Computed values

According to PBEsol+DMFT, CaLaNi$_2$Si$_4$ (space group Amm2, No. 38) (+1% biaxial strain in the (100) plane) has a Sommerfeld coefficient of 7.584 mJ/(mol K²). According to PBEsol+DMFT, PtIr$_2$NiGe$_4$ (space group Pm, No. 6) has a Sommerfeld coefficient of 4.080 mJ/(mol K²). At the PBEsol+DMFT level, a LaNb$_2$O$_6$(110) slab (space group C2/m, No. 12) (11.0 Å film) shows a Sommerfeld coefficient of 12.636 mJ/(mol K²). At the PBEsol+DMFT level, Co$_2$PdGeSi$_2$ (space group P4/mmm, No. 123) (at 6 GPa) shows a Sommerfeld coefficient of 28.182 mJ/(mol K²). According to PBEsol+DMFT, La$_2$RuP (space group Amm2, No. 38) has a Sommerfeld coefficient of 6.644 mJ/(mol K²). At the PBEsol+DMFT level, Ca$_2$CuS$_3$ (space group C2/m, No. 12) shows a Sommerfeld coefficient of 1.728 mJ/(mol K²). According to PBEsol+DMFT, Ni$_2$P (space group Fm$\bar{3}$m, No. 225) has a Sommerfeld coefficient of 6.501 mJ/(mol K²). At the PBEsol+DMFT level, Y$_2$FeC$_2$ (space group C2/m, No. 12) (+3% biaxial strain in the (001) plane, other dimensions held) shows a Sommerfeld coefficient of 22.085 mJ/(mol K²). According to PBEsol+DMFT, an IrCoGe$_2$(110) slab (space group P4/mmm, No. 123) (6.2 Å film) has a Sommerfeld coefficient of 16.972 mJ/(mol K²). According to PBEsol+DMFT, Ir5NiSe8 (space group F-43m) (on the lattice of Co5NiSe8) has a Sommerfeld coefficient of 15.47 mJ/(mol K²). At the PBEsol+DMFT level, Y8Ni4Al3Ga (space group I4/mmm) shows a Sommerfeld coefficient of 26.48 mJ/(mol K²). According to PBEsol+DMFT, CaNbO$_3$ (space group R$\bar{3}$c, No. 167) has a Sommerfeld coefficient of 5.620 mJ/(mol K²). According to PBEsol+DMFT, NiPSe (space group P3m1, No. 156) has a Sommerfeld coefficient of 2.829 mJ/(mol K²). At the PBEsol+DMFT level, ZrCo5NiGe6 (space group Cmm2) (-2% biaxial strain in the (010) plane) shows a Sommerfeld coefficient of 41.34 mJ/(mol K²). At the PBEsol+DMFT level, LuCo2Ge2 (space group Fmmm) shows a Sommerfeld coefficient of 8.880 mJ/(mol K²). At the PBEsol+DMFT level, TiNi$_2$Si$_2$ (space group I4/mmm, No. 139) (at 10 GPa) shows a Sommerfeld coefficient of 9.245 mJ/(mol K²). At the PBEsol+DMFT level, Ti$_3$Nb$_2$C$_4$ (space group C2/m, No. 12) shows a Sommerfeld coefficient of 7.389 mJ/(mol K²). At the PBEsol+DMFT level, V$_2$CrW$_3$Pt$_6$ (space group C2/m, No. 12) (remark: not the ground state) shows a Sommerfeld coefficient of 36.49 mJ/(mol K²). At the PBEsol+DMFT level, CrB$_4$ (space group Immm, No. 71) shows a Sommerfeld coefficient of 1.305 mJ/(mol K²). According to PBEsol+DMFT, Tl-2212 (Ba$_2$CaCu$_2$Tl$_2$O$_8$) (+1.6% uniaxial strain along [100]) has a Sommerfeld coefficient of 5.17 mJ/(mol K²). At the PBEsol+DMFT level, MgHfPd$_2$ (space group Fm$\bar{3}$m, No. 225) shows a Sommerfeld coefficient of 5.520 mJ/(mol K²). According to PBEsol+DMFT, Zr$_2$TiN$_3$ (space group P$\bar{6}$2c, No. 190) has a Sommerfeld coefficient of 9.516 mJ/(mol K²). At the PBEsol+DMFT level, TaCoAl2 (space group P4/mmm) shows a Sommerfeld coefficient of 5.836 mJ/(mol K²). Experiment gives Cr2B (Fddd) a Sommerfeld coefficient of 11.1 mJ/(mol K²) (from 2 to 10 K, from the heat capacity, on a polycrystal). At the PBEsol+DMFT level, CuAl2-type Cr$_2$B (at 3 GPa) shows a Sommerfeld coefficient of 7.971 mJ/(mol K²).